r2SCAN gives MgRu2Sb2 (I4/mmm) a bare intraband plasma frequency ħω_p of 3.68 eV, a lowest bare plasma energy over all polarisations of 3.49 eV, a lowest volume plasmon energy Ep of 14.28 eV, a solar absorptance αs (opaque) of 53 %, a visible light transmittance of a 10 nm film of 29 % and a spectral width of the indefinite-permittivity range of 0.00 eV.
HSE06 gives Sn3S4 (C2/m) a calculated monolayer energy gap of 1.58 eV.
r2SCAN+rVV10 gives C4H4FN3O (P21/c, no. 14) a mean Bader atomic volume of carbon of 6.6 Å³, a mean Bader atomic volume of hydrogen of 3.3 Å³, a mean Bader atomic volume of oxygen of 17.9 Å³, a mean Bader atomic volume of nitrogen of 14.7 Å³ and a mean Bader atomic volume of fluorine of 14.0 Å³.
r2SCAN+D3(BJ) gives titanium sulfide (TiS3) (P21/m, no. 11) a volume of 18.4 Å3/atom. Measurements on it find a volume of 18.12 Å³/atom (293 K, diffraction).
r2SCAN+rVV10 gives barium lanthanum gold sulfide (BaLaAuS3) (Cmcm, no. 63) a m*_DOS (electrons) of 1.2 m_0, an effective density of states in the conduction band at 300 K of 3.3e+19 per cm³, an energy separation between the two lowest conduction bands of 0.12 eV, a valence-band hole effective mass of 0.95 m_0, a m*_DOS,h of 0.99 m_0 and a valence band effective density of states Nv at 300 K of 2.5e+19 per cm³.
r2SCAN+rVV10+SOC predicts that tantalum niobium phosphide (TaNbP2) (Pmm2, no. 25) (ε_biax = -1.5% in the (010) plane) has a volume of 15.5 Å3/atom.
r2SCAN+rVV10 gives lithium mercury gallium chloride (LiHg2GaCl4) (Fddd, no. 70) a normalized first moment of the occupied Cl 3p projected density of states about the VBM of -3.37 eV.
r2SCAN predicts that titanium chromium nitride (Ti2Cr2N3) (I4/mmm, no. 139) has an E_f of -1.12 eV atom⁻¹.